Computed values

Q: What does r²SCAN give for Sc6CSe5 (space group C2/m)?
A: The N(EF) is 0.56 per eV per atom.

Q: What does optB88-vdW give for rock salt barium selenide (space group Fm-3m)?
A: The enthalpy of formation is -2.20 eV atom⁻¹.
Experiment gives it a formation enthalpy of -89 kcal/mol, or -1.93 eV/atom (298.15 K).

Q: What does r²SCAN give for VNiRhIr (space group Pmmm)?
A: The ratio of absorption cross-section to particle volume for a small sphere suspended in water at wavelengths of 400 to 700 nm is 6.6 μm²/μm³ and the ratio of absorption cross-section to particle volume for a small sphere suspended in water at wavelengths of 700 to 1350 nm is 2.1 μm²/μm³.

Task: estimate the r²SCAN+U result for rock salt manganese(II) oxide (remark: without LO-TO splitting).
Answer: maximum zone-center phonon frequency (no LO-TO splitting) 256 1/cm
When MnO (Fm-3m) is measured, the highest zone-centre phonon is 292 cm⁻¹ (antiferromagnetic, rhombohedrally distorted rocksalt, single crystal, 5 K, far-infrared reflectivity).

Q: What does revTPSS give for TaRhAu (space group I4mm)?
A: The average DOS within approximately ±0.2 eV of the Fermi level is 0.593 states/eV per atom and the mean carrier speed at the Fermi energy is 3.521 10⁵ m/s.

Q: What does r²SCAN give for the (1 3 -2) surface plane of Au4Zn (space group C2/m)?
A: The workfunction is 5.10 eV.

Task: estimate the HSE06 (on a learned potential's structures, which DFT didn't relax again where its forces were small, with any size correction from that potential's own relaxations, and in HSE06's lattice) result for Sc3GeN2 (space group P63/mmc).
Answer: HSE06 diffusion barrier for interstitial copper along the most favourable path 0.761 eV

Q: What does r²SCAN give for a self-trapped hole in Cd3SiO5 (tricadmium silicate) (space group P4/nmm)?
A: The polaron binding energy is 0.40 eV, the Et − Ev is 1.26 eV, the distortion energy E_dist is 0.86 eV and the activation energy for hopping is 0.07 eV.

Q: What does MACE-MPA-0 (machine-learned potential) give for the (0 0 1) surface plane of CaNi2In2 (space group C2/m) (9.7 Å film)?
A: The specific surface energy is 0.85 J/m^2.

Task: estimate the r²SCAN+SOC result for chalcopyrite BeSiAs2.
Answer: intrinsic Seebeck coefficient along the a axis at 600 K -38 μV K⁻¹, intrinsic Seebeck coefficient along the a axis at 900 K -35 μV K⁻¹, Sc (undoped, 600 K) -113 μV K⁻¹ and Sc (undoped, 900 K) -30 μV K⁻¹

Task: estimate the r²SCAN+rVV10 result for MnPtSeS3 (space group Pm) (remark: not the ground state).
Answer: density 6.023 g/cc, mean nearest-neighbour (NN) spacing 2.379 Å, a 5.550 Å, b-axis length 3.508 Å, c 6.021 Å and lattice angle β of the conventional cell 90.34 °

Task: estimate the r²SCAN+rVV10 result for PdF4(010) [Fdd2]/InNbO4(010) [P2/c].
Answer: work of separation W_sep 0.676 J/m^2, minimum interfacial distance 2.28 Å and interface dipole 3.07 eV

Task: estimate the r²SCAN result for BaCa(BO3)F (space group Cm).
Answer: maximum longitudinal piezoelectric modulus e 0.72 C m⁻², abs(dh) 3.4 pC/N and maximum piezoelectric coupling k² for the thickness mode 3.7 %

Task: estimate the r²SCAN+rVV10 result for Rb2ScPaSe4 (space group P2/m).
Answer: calculated Eg^SOC 0.00 eV

Task: estimate the r²SCAN+U+rVV10 result for CoO2 (cobalt dioxide) (space group C2/m).
Answer: F_vib(50 K) 85 meV atom⁻¹, F_vib(100 K) 84 meV atom⁻¹, F_vib(200 K) 79 meV atom⁻¹, F_vib(298 K) 69 meV atom⁻¹, F_vib(600 K) 5 meV atom⁻¹ and F_vib(1000 K) -134 meV atom⁻¹

Task: estimate the r²SCAN with HSE06 band edges result for Li on Cd's site in Li2CdSiS4 (space group Pmn21).
Answer: 300 K emission peak width (FWHM) for capture of a CBM electron by the 0 charge state 0.50 eV

Task: estimate the vdW-DF-C09 result for RbKS5 (space group Cm).
Answer: electron effective mass m* 1.00 m₀

Q: What does r²SCAN+rVV10 give for La3P2Se (space group P-3m1)?
A: The resistivity × MFP, worst axis is 52.3 ×10⁻¹⁶ Ω m².

Task: estimate the r²SCAN result for Mo3Fe2N (space group P4132).
Answer: μ_0M_s 0.77 T and spin polarisation at the Fermi level -46 %

Q: What does r²SCAN give for MgCdTe2 (space group R3m) (remark: signs depend on the cell's orientation)?
A: The d33 (SHG) is -29.0 pm/V, the d22 (SHG) is 26.9 pm/V and the d31 (SHG) is 16.3 pm/V.

Task: estimate the r²SCAN result for Ba2BiCoO5 (space group Cmc21).
Answer: MFA critical temperature Tc 388 K

Q: What does r²SCAN+U give for CuMn2(PO4)2 (space group P-1) (at 600 K)?
A: The frequency below which phonons contribute 50% of κL in 100 nm grains is 73 1/cm and the frequency below which phonons contribute 90% of κL in 100 nm grains is 200 1/cm.

Q: What does r²SCAN give for Y2Fe4RhB4 (space group Fmmm)?
A: The plasma energy ħω_p is 2.32 eV, the root-mean-square Fermi velocity is 2.52 ×10⁵ m/s, the product of electrical resistivity ρ and carrier mean free path λ is 26.5 ×10⁻¹⁶ Ω m², the smallest principal plasma frequency is 2.07 eV, the maximum Drude plasma frequency is 2.69 eV and the resistivity × MFP along the best axis is 19.8 ×10⁻¹⁶ Ω m².

Q: What does r²SCAN give for YZnAl (space group P-6m2)?
A: The imaginary part of the interband dielectric function at 0.5 eV is 20, the imaginary part of the interband dielectric function at 0.75 eV is 22, the imaginary part of the interband dielectric function at 1 eV is 17, the imaginary part of the interband dielectric function at 1.25 eV is 26, the imaginary part of the interband dielectric function at 1.5 eV is 23 and the imaginary part of the interband dielectric function at 2 eV is 12.